Computed values

[r2SCAN+U] Na3Ni2O6Os (space group C2/m, no. 12): largest spin moment within a sphere = 1.66 μB
[r2SCAN+U] CaCu2O4Sr (space group I4/mmm, no. 139): largest spin moment within a sphere = 0.54 μB
[DFT (r2SCAN)] Cr2Si5Ti4 (space group Ibam, no. 72): largest spin moment within a sphere = 1.54 μB, best other order less best altermagnet = -18 meV per magnetic atom
[r2SCAN+rVV10] CePo4U (space group Imm2, no. 44): largest spin moment within a sphere = 2.53 μB
[DFT (r2SCAN)] VGa (space group P21/m): largest spin moment within a sphere = 1.69 μB
[DFT (r2SCAN)] GdPdAl (space group Pnma): largest spin moment within a sphere = 7.11 μB, best other order less best altermagnet = -11 meV per magnetic atom
[DFT (r2SCAN)] Pd3Pt4V (space group C2/m, no. 12): largest spin moment within a sphere = 0.64 μB
[r2SCAN+U] Fe2IrO6 (space group P42/mnm): largest spin moment within a sphere = 3.84 μB, mean spin splitting in the top 1 eV of filled states = 0.085 eV, mean spin splitting in the bottom 1 eV of empty states = 0.074 eV, largest spin polarisation of a current = 13 %, best other order less best altermagnet = 4.3 meV per magnetic atom
[DFT (r2SCAN)] CoFeZr6 (space group Amm2, no. 38): largest spin moment within a sphere = 1.71 μB
[r2SCAN+rVV10] C18H16MnN5O4 (space group P-1): largest spin moment within a sphere = 3.15 μB
[r2SCAN+rVV10] CsO4RbRe (space group I-4, no. 82): largest spin moment within a sphere = 0.27 μB
[r2SCAN+rVV10] Ba2MnS3 (space group Cmcm, no. 63): largest spin moment within a sphere = 4.03 μB; vs experimental value: Ba2MnS3 (orthorhombic Pnma): ordered moment = 3.38 μB (single crystal, for Mn, 4 K, single-crystal neutron diffraction)
[DFT (r2SCAN)] F6RhRu (space group R-3, no. 148): largest spin moment within a sphere = 0.66 μB
[DFT (r2SCAN)] Pd4Pt3V2 (space group C2/m, no. 12): largest spin moment within a sphere = 1.29 μB
[DFT (r2SCAN)] CeNiSn (space group Pnma, no. 62): largest spin moment within a sphere = 0.87 μB, best other order less best altermagnet = -3.9 meV per magnetic atom
[DFT (r2SCAN)] Pt3Ti2Zn (space group C2/m, no. 12): largest spin moment within a sphere = 0.75 μB
[r2SCAN+rVV10] AtBr7Nb3 (space group P3m1, no. 156): largest spin moment within a sphere = 0.18 μB
[r2SCAN+U] F5Mn6O7 (space group C2, no. 5): largest spin moment within a sphere = 3.37 μB
[DFT (r2SCAN)] CaCu2O3 (space group Pmmn, no. 59): largest spin moment within a sphere = 0.51 μB; vs experimental value: ordered moment = 0.2 μB (for Cu)
[r2SCAN+U+rVV10] α-FeC2O4·2H2O: largest spin moment within a sphere = 3.50 μB
[DFT (r2SCAN)] Ta4FeGe (space group P4/mcc): largest spin moment within a sphere = 1.46 μB
[r2SCAN+U+rVV10] Br2CrF2 (space group Cmmm, no. 65): largest spin moment within a sphere = 2.42 μB
[DFT (r2SCAN)] L12 NiPt3 (space group Pm-3m, no. 221): largest spin moment within a sphere = 1.08 μB
[DFT (r2SCAN)] O6PdTeY (space group P-31c, no. 163): largest spin moment within a sphere = 0.57 μB
[DFT (r2SCAN)] CrPt8Ga2 (space group C2/m): largest spin moment within a sphere = 3.13 μB
[r2SCAN+U] Ag5CuF8 (space group Cm, no. 8): largest spin moment within a sphere = 0.77 μB
[DFT (r2SCAN)] B2Co5GeZn2 (space group P4/mbm, no. 127): largest spin moment within a sphere = 0.35 μB, mean spin splitting in the top 1 eV of filled states = 0.026 eV, mean spin splitting in the bottom 1 eV of empty states = 0.033 eV, largest spin polarisation of a current = 6 %
[DFT (r2SCAN)] Co2GaSc6 (space group Immm, no. 71): largest spin moment within a sphere = 0.39 μB
[r2SCAN+rVV10] GeK2NpSe4 (space group P2/m, no. 10): largest spin moment within a sphere = 3.08 μB
[DFT (r2SCAN)] Cu4NiSe4 (space group I-42m, no. 121): largest spin moment within a sphere = 0.80 μB
[r2SCAN+rVV10] GeVTe6 (space group C2/m): largest spin moment within a sphere = 1.42 μB
[r2SCAN+U] Ba3CoO9Sn2 (space group P-3m1, no. 164): largest spin moment within a sphere = 3.21 μB